First-principles data

- NbV4Sn (F-43m): r2SCAN volume per atom 15.3 Å³ per atom
- Ba6Al4(B6O13)(B6O14)(BO3)2 (P-1): revPBE volume per atom 13.4 Å³ per atom [experimental value: volume = 12.44 Å³/atom (290 K, diffraction)]
- Ti3Co2Cu (P4/mmm): PET-OMat-S (machine-learned potential) volume per atom 13.6 Å³ per atom
- Pt5Cu7 (Cm), +1.5% biaxial strain in the (001) plane: PBEsol volume per atom 13.1 Å³ per atom
- Sr2Pd3CuBi4 (P-4m2), -2.4% uniaxial strain along [100]: MACE-MPA-0 (machine-learned potential) volume per atom 25.7 Å³ per atom
- Ba4Zn4P2BiSbO2 (P1): PBEsol (remark: doubtful: it relaxed to a cell whose proportions differ from the given one's by over 8%) volume per atom 23.3 Å³ per atom
- TiAuIn (F-43m): r2SCAN volume per atom 20.7 Å³ per atom
- Ag2HgSe2 (P2_1/c): r2SCAN+rVV10 volume per atom 22.5 Å³ per atom
- C12H14Cl2N2Pd (P-1): r2SCAN+rVV10 volume per atom 10.3 Å³ per atom
- Rb2IF (P4/nmm): r2SCAN+rVV10 volume per atom 34.6 Å³ per atom
- Mg2Cd3ZnO6 (P2/m), -1.5% uniaxial strain along [010]: SevenNet-l3i5 (machine-learned potential) volume per atom 12.3 Å³ per atom
- U2Pt2Sn (P4/mbm): r2SCAN (remark: doubtful) volume per atom 22.6 Å³ per atom
- Ag2TeI6 (R-3): LDA volume per atom 32.4 Å³ per atom
- C6H6CdN4 (P-1): r2SCAN+rVV10 volume per atom 12.0 Å³ per atom
- In3GaN3Sb (Pm): BEEF-vdW volume per atom 20.3 Å³ per atom
- Be2Au (Fd-3m): r2SCAN volume per atom 10.9 Å³ per atom
- YTiRuO6 (P312): r2SCAN volume per atom 12.2 Å³ per atom
- PtO (P42/mmc): r2SCAN volume per atom 13.0 Å³ per atom [experimental value: volume = 12.34 Å³/atom (diffraction)]
- ZrTiSn2Se2 (P4mm), at 1 GPa: MACE-MPA-0 (machine-learned potential) volume per atom 21.4 Å³ per atom
- PdPt9Cu2 (P4/mmm): r2SCAN volume per atom 14.7 Å³ per atom
- BaCeAuTe3 (Cmcm): SevenNet-0 (machine-learned potential) volume per atom 34.3 Å³ per atom
- CS2 (carbon disulfide) (Cmce), at 2 GPa: HSE06+D3 volume per atom 22.9 Å³ per atom
- Pr2NiGa12 (P4/nbm): r2SCAN volume per atom 18.6 Å³ per atom
- MgCd4S2Se3 (R3m): Hartree-Fock volume per atom 28.9 Å³ per atom